formula, space group, case, method, remark, result, experiment
K2MgH3F, Immm, at 1.5 GPa, r2SCAN meta-GGA, -, "lowest optical-branch frequency at the BZ center (negative for an imaginary mode) 119.4 1/cm; orientationally averaged electronic relative permittivity εr,∞ 2.647; orientationally averaged refractive index in the long-wavelength limit 1.627", -
ordered K0.5Li0.5MnF3, "R3, #146", -, r²SCAN+U, -, theoretical Eg 4.1 eV, -
Ca2BeGe2O7, "P-42_1m, #113", -, r2SCAN meta-GGA, -, electron DOS effective mass 0.47 m0; effective density of states in the conduction band at 300 K 8e+18 per cm³; energy difference between the first and second conduction bands 1.96 eV; effective hole mass 4.3 m0; hole DOS effective mass 13 m0; Nv at 300 K 1.2e+21 per cm³, -
Ir3Co4, "R3m, #160", +2% [1-100] uniaxial strain, PET-OMat-S (machine-learned potential), -, mean atomic volume 13 Å3/atom, -
amorphous AsSbTe (atomic ratio As:Sb:Te = 13:17:70), -, -, r²SCAN+rVV10, a learned potential made the glass; this method failed its lab check; its conductivities tend to be low, κAF(100 K) 0.135 W/m·K; κAF(150 K) 0.140 W/m·K; κAF(200 K) 0.141 W/m·K; κAF(250 K) 0.142 W/m·K; κAF(400 K) 0.143 W/m·K; κAF(500 K) 0.144 W/m·K, -
CrIrTe, "Cmcm, #63", -, r²SCAN+rVV10, -, magnetization M 0.0 μB/atom, -
PrH2Br, "R-3m, #166", -, r²SCAN+rVV10 shifted to the HSE06 gap, -, refractive index extrapolated to infinite wavelength 2.24; clamped-ion dielectric permittivity ε(∞) 5.02; refractive index at 589 nm 2.40; static electronic birefringence 0.162; birefringence Δn at 589 nm 0.263; threshold energy for direct absorption of 1 per micrometer 2.74 eV, -
LaAgGe2S6, "C2/c, #15", -, r2SCAN meta-GGA, elastically unstable, elastic stiffness C46 -7.9 GPa, -
ordered Sr0.5Ca0.5SnO3, "Imm2, #44", -, r²SCAN+D3(BJ), doubtful, direction-averaged hole mass mh (harmonic mean) 1.874 m0, -
Ba2CaWO6, "I4/m, #87", -, GW (G₀W₀@r²SCAN), -, theoretical lowest direct bandgap 4.80 eV; quasiparticle weight at the valence band maximum 0.75; spectral weight of the quasiparticle peak at the CBM 0.81; theoretical Eg^SOC 4.77 eV; theoretical Eg^dir (with SOC) 4.79 eV, "optical gap = 3.6 eV (at room temperature, from the onset of optical absorption), band gap = 3.6 eV (powder, diffuse reflectance)"
Ti3PtN, "R-3c, #167", -, "r²SCAN+rVV10, from the optical spectrum", -, intraband plasma frequency 2.22 eV, -
Au2Ag, I41/amd, "neutral Au interstitial, 24-atom cell", HSE06 hybrid DFT, -, average DOS within approximately ±0.4 eV of the Fermi level 0.233 states/eV per atom, -
L12 CrPt3(110) slab, "Pm-3m, #221", "outermost layer 2 Pt, subsurface CrPt", r2SCAN meta-GGA, -, workfunction 5.0 eV, -
Sr2AgAu4Zn3, P-4m2, -, r2SCAN meta-GGA, -, volume-specific absorption cross-section σ_abs/V of a small sphere in H₂O (400–700 nm) 25 μm²/μm³; volume-specific absorption cross-section σ_abs/V of a small sphere in H₂O (700–1350 nm) 3.8 μm²/μm³, -
TlMn2In2Cl7, "C2/m, #12", -, r²SCAN+U+rVV10, -, E above hull 30 meV atom⁻¹; crystal density 4.13 g/cc; ΔEf with SOC -1.298 eV per atom, -
C10H11N3O, "Cc, #9", -, r²SCAN+rVV10 shifted to the HSE06 gap, -, theoretical energy difference ΔE (absorption onset minus band gap) 0.00 eV; threshold energy for direct absorption of 10 per micrometer 3.41 eV; coefficient of direct absorption for 589 nm light 0.00 per μm; limiting efficiency of a 0.5-micrometre-thick solar cell based on the direct absorption spectrum 1.8 %, -
ScCoAl5, "P4/mmm, #123", -, r2SCAN meta-GGA, -, unit cell dimension a 4.103 Å; unit cell dimension c 6.629 Å, -
KTlFeBr5, C2/c, -, r²SCAN+U+rVV10, -, "iron 3d band centre (filled states only, valence band top at zero) -5.78 eV; bromine 4p occupation number per atom 5.5; bromine 4p band centre (filled states only, valence band top at zero) -1.59 eV", -
NaMgIn(SO4)3, R3c, -, r2SCAN meta-GGA, -, absolute value of eQV_zz/h at the magnesium nucleus 0.613 MHz; maximum magnesium nuclear quadrupole resonance (NQR) frequency 0.184 MHz; zz component of the In electric-field-gradient tensor in its principal axis system 1.39 ×10²¹ V/m²; ηQ(In) 0.00; absolute value of eQV_zz/h at the indium nucleus 26.0 MHz; maximum indium nuclear quadrupole resonance (NQR) frequency 4.33 MHz, -
HgP2, P43212, "N on P's site, site 8b at 0.02 0.02 0.63, in the growth that favours it most", r²SCAN with HSE06 band edges, -, formation energy in the 0 charge state with the Fermi level at the valence band maximum 1.92 eV, -
Cs3RbCr2Br9, P-3m1, -, r²SCAN+U+rVV10, -, formation energy from the elements -1.5 eV per atom, -
alpha-cristobalite SiO2, "P4_12_12, #92", valence-band holes, HSE06 + spin-orbit coupling, -, maximum power factor divided by relaxation time at 300 K 13 ×10¹⁰ W/(m K² s); maximum power factor divided by relaxation time at 600 K 34 ×10¹⁰ W/(m K² s); maximum power factor divided by relaxation time at 900 K 44 ×10¹⁰ W/(m K² s), -
Hf2ZrPd4Sb4, Pm, -, HSE06 hybrid DFT, -, theoretical Eg^SOC 0.00 eV, -
Tl(0001)/TaN-ended ε-Fe2N-type Ta2N(−12−11), -, -, r²SCAN+rVV10, -, separation work 1.72 J m-2; adhesion energy Wad (capped at twice the metal's surface energy) 0.94 J m-2; contact angle 0 deg; interfacial distance 2.46 Å, -